Computed values

formula & symmetry & case & theory & result & measured \\
\hline
Ir2Ni & P-3m1 & -1.5% biaxial strain in the (11-20) plane & PBEsol+DMFT & electronic heat capacity coefficient 9.849 mJ/(mol K²) & - \\
Nb$_{3}$W$_{2}$Mo$_{2}$ & P$\bar{1}$ & - & r²SCAN & energy above the convex hull 40 meV/atom; cohesive energy (E$_{coh}$) 6.70 eV/atom; density of states at the Fermi level 0.51 per eV per atom; γ$_{bare}$ 8.40 mJ/(mol K²); volumetric mass density 11.99 g/cm3; formation enthalpy with spin-orbit coupling -0.056 eV/atom & - \\
FeCo$_{3}$ & I4/mmm & - & r²SCAN & energy above the convex hull 108 meV/atom; cohesive energy (E$_{coh}$) 4.71 eV/atom; density of states at the Fermi level 0.61 per eV per atom; γ$_{bare}$ 5.76 mJ/(mol K²); volumetric mass density 8.74 g/cm3 & - \\
Bi$_{2}$NiInO$_{6}$ & Pc & - & r²SCAN+U & molar heat capacity at constant volume at 50 K 44 J/(mol K); molar heat capacity at constant volume at 100 K 102 J/(mol K); molar heat capacity at constant volume at 200 K 178 J/(mol K); molar heat capacity at constant volume at 298 K 210 J/(mol K); molar heat capacity at constant volume at 600 K 238 J/(mol K); molar heat capacity at constant volume at 1000 K 245 J/(mol K) & - \\
Zr3Fe & P4/mmm & (110) surface, 9.0 Å film & PBEsol+DMFT & electronic heat capacity coefficient 13.900 mJ/(mol K²) & - \\
BaMg$_{4}$Cu & Pmma & - & r²SCAN & energy above the convex hull 34 meV/atom; cohesive energy (E$_{coh}$) 2.19 eV/atom; density of states at the Fermi level 0.65 per eV per atom; γ$_{bare}$ 9.18 mJ/(mol K²); volumetric mass density 3.13 g/cm3 & - \\
HoZrSb & I4/mmm & - & r²SCAN+rVV10 & energy above the convex hull 0.0 meV/atom; density of states at the Fermi level 0.93 per eV per atom; γ$_{bare}$ 6.54 mJ/(mol K²); volumetric mass density 8.47 g/cm3; net moment of the non-4f electrons 0.18 μB per formula unit; formation enthalpy with spin-orbit coupling -0.941 eV/atom & - \\
infinite-layer CaCuO$_{2}$ & - & (100) biaxial strain, ε = +1% & PBEsol+DMFT & electronic heat capacity coefficient 3.924 mJ/(mol K²) & - \\
CoPtNiSi3 & Pmm2 & - & PBEsol+DMFT & electronic heat capacity coefficient 8.724 mJ/(mol K²) & - \\
LiNd$_{4}$Ga$_{6}$Al$_{6}$ & Im$\bar{3}$m & - & a learned potential, quasi-harmonic to first order, at constant pressure, on a structure that the potential relaxed and DFT didn't & heat capacity at constant pressure at 300 K by a learned potential 406 J/(mol K) & - \\
potassium strontium orthovanadate (KSrVO4) & P2$_{1}$2$_{1}$2$_{1}$ & - & r²SCAN & molar heat capacity at constant volume at 50 K 32.9 J/(mol K); molar heat capacity at constant volume at 100 K 77.0 J/(mol K); molar heat capacity at constant volume at 200 K 117.6 J/(mol K); molar heat capacity at constant volume at 298 K 137.9 J/(mol K); molar heat capacity at constant volume at 600 K 161.7 J/(mol K); molar heat capacity at constant volume at 1000 K 169.4 J/(mol K) & - \\
Sr$_{3}$Pd$_{2}$O$_{6}$ & C2/c & - & r²SCAN & phonon entropy at 50 K 18 J/(mol K); phonon entropy at 100 K 67 J/(mol K); phonon entropy at 200 K 168 J/(mol K); phonon entropy at 298 K 251 J/(mol K); phonon entropy at 600 K 421 J/(mol K); phonon entropy at 1000 K 558 J/(mol K) & - \\
LaAl4 & I4/mmm & - & r²SCAN & mass-specific heat capacity at 300 K 0.476 J/(g K); electronic specific heat C$_{el}$ 1.5 J/(mol K) & - \\
SrMn$_{6}$O$_{11}$ & Cmc2$_{1}$ & - & r²SCAN+U & molar heat capacity at constant volume at 50 K 34 J/(mol K); molar heat capacity at constant volume at 100 K 115 J/(mol K); molar heat capacity at constant volume at 200 K 259 J/(mol K); molar heat capacity at constant volume at 298 K 340 J/(mol K); molar heat capacity at constant volume at 600 K 416 J/(mol K); molar heat capacity at constant volume at 1000 K 437 J/(mol K) & - \\
Ti3Nb & P63/mmc & - & r²SCAN & energy above the convex hull 94 meV/atom; cohesive energy (E$_{coh}$) 5.03 eV/atom; density of states at the Fermi level 1.66 per eV per atom; γ$_{bare}$ 15.64 mJ/(mol K²); volumetric mass density 5.60 g/cm3 & Ti0.75Nb0.25 (alloy): Sommerfeld coefficient = 8.45 mJ/(mol K²) (low-temperature specific heat) \\
ordered Zr$_{0.5}$Ti$_{0.5}$NbN$_{2}$ & Pmm2 & - & PBEsol+DMFT & electronic heat capacity coefficient 3.388 mJ/(mol K²) & - \\
HfNiGa$_{4}$ & Cmcm & - & r²SCAN & energy above the convex hull 103 meV/atom; cohesive energy (E$_{coh}$) 4.07 eV/atom; density of states at the Fermi level 0.32 per eV per atom; γ$_{bare}$ 4.50 mJ/(mol K²); volumetric mass density 9.20 g/cm3; formation enthalpy with spin-orbit coupling -0.336 eV/atom & - \\
SnBi & P4/nmm & - & r²SCAN+rVV10 & energy above the convex hull 86 meV/atom; cohesive energy (E$_{coh}$) 2.92 eV/atom; density of states at the Fermi level 0.37 per eV per atom; γ$_{bare}$ 1.74 mJ/(mol K²); volumetric mass density 8.77 g/cm3; formation enthalpy with spin-orbit coupling 0.111 eV/atom & - \\
V$_{2}$CrFe$_{3}$Si$_{2}$ & Pn$\bar{3}$m & double counting: fixed, bands: pbesol, kelvin: 600 & PBEsol+DMFT at 600 K with a fixed double counting & share of the density of states projected onto magnetic ions at the poorer gap edge in dynamical mean-field theory (0 if there is no gap or a wide band sets it) 0.00 %; electronic heat capacity coefficient by DMFT 12.0 mJ/(mol K²) & - \\
V$_{2}$InN & R$\bar{3}$m & - & PBEsol+DMFT & electronic heat capacity coefficient 12.168 mJ/(mol K²) & - \\
Na3GdBr6 & P21/c & - & r²SCAN+rVV10 & phonon entropy at 50 K 96 J/(mol K); phonon entropy at 100 K 214 J/(mol K); phonon entropy at 200 K 368 J/(mol K); phonon entropy at 298 K 464 J/(mol K); phonon entropy at 600 K 636 J/(mol K); phonon entropy at 1000 K 763 J/(mol K) & - \\
CsCl-type RuSi & Pm-3m & - & r²SCAN & 300 K volume 12.48 Å^3/atom; density at 300 K 8.59 g/cm3; static bulk modulus 280 GPa; K(T = 0 K) 274 GPa; K(T = 300 K) 269 GPa; isobaric heat capacity at 300 K 45.0 J/(mol K) & density = 8.5 g/cm³ (β, B2) \\
cotunnite-type PbBr2 & Pnma & - & r²SCAN+rVV10 & phonon entropy at 50 K 36.9 J/(mol K); phonon entropy at 100 K 77.1 J/(mol K); phonon entropy at 200 K 125.4 J/(mol K); phonon entropy at 298 K 154.8 J/(mol K); phonon entropy at 600 K 206.7 J/(mol K); phonon entropy at 1000 K 244.8 J/(mol K) & standard entropy = 161.5 J/(mol K) (298.15 K, evaluated compilation) \\
Na$_{4}$MnCr$_{3}$Se$_{8}$ & R$\bar{3}$m & - & r²SCAN & energy above the convex hull 1 meV/atom; cohesive energy (E$_{coh}$) 3.47 eV/atom; density of states at the Fermi level 0.14 per eV per atom; γ$_{bare}$ 5.3 mJ/(mol K²); volumetric mass density 4.64 g/cm3 & - \\
LaCu6Al6 & Immm & - & r²SCAN & energy above the convex hull 35 meV/atom; cohesive energy (E$_{coh}$) 4.11 eV/atom; density of states at the Fermi level 0.25 per eV per atom; γ$_{bare}$ 7.5 mJ/(mol K²); volumetric mass density 5.88 g/cm3 & - \\
TlCu$_{6}$O$_{8}$Br & Fm$\bar{3}$m & - & r²SCAN & energy above the convex hull 0.0 meV/atom; cohesive energy (E$_{coh}$) 3.86 eV/atom; density of states at the Fermi level 0.15 per eV per atom; γ$_{bare}$ 5.8 mJ/(mol K²); volumetric mass density 6.79 g/cm3; formation enthalpy with spin-orbit coupling -0.765 eV/atom & - \\
WRu$_{2}$Co & P4/mmm & - & PBEsol+DMFT & electronic heat capacity coefficient 10.260 mJ/(mol K²) & - \\
Y2PdAgGa4 & Amm2 & - & r²SCAN & energy above the convex hull 31 meV/atom; cohesive energy (E$_{coh}$) 4.01 eV/atom; density of states at the Fermi level 0.26 per eV per atom; γ$_{bare}$ 4.80 mJ/(mol K²); volumetric mass density 7.43 g/cm3 & - \\
Nb$_{3}$Rh$_{4}$Pd & Pmma & - & r²SCAN & energy above the convex hull 49 meV/atom; cohesive energy (E$_{coh}$) 6.09 eV/atom; density of states at the Fermi level 0.65 per eV per atom; γ$_{bare}$ 12.32 mJ/(mol K²); volumetric mass density 10.88 g/cm3 & - \\
GdMgPt & P$\bar{6}$2m & - & r²SCAN & energy above the convex hull 0.0 meV/atom; cohesive energy (E$_{coh}$) 4.77 eV/atom; density of states at the Fermi level 0.61 per eV per atom; γ$_{bare}$ 4.29 mJ/(mol K²); volumetric mass density 9.66 g/cm3; formation enthalpy with spin-orbit coupling -0.950 eV/atom & - \\
Nb$_{2}$VMo$_{5}$ & I4/mmm & - & r²SCAN & energy above the convex hull 35 meV/atom; cohesive energy (E$_{coh}$) 5.80 eV/atom; density of states at the Fermi level 0.51 per eV per atom; γ$_{bare}$ 9.52 mJ/(mol K²); volumetric mass density 9.40 g/cm3 & - \\
manganese(II) metaphosphate (MnP2O6) & C2/c & - & r²SCAN+U & phonon entropy at 50 K 12.6 J/(mol K); phonon entropy at 100 K 40.5 J/(mol K); phonon entropy at 200 K 100.8 J/(mol K); phonon entropy at 298 K 151.2 J/(mol K); phonon entropy at 600 K 270.0 J/(mol K); phonon entropy at 1000 K 372.6 J/(mol K) & - \\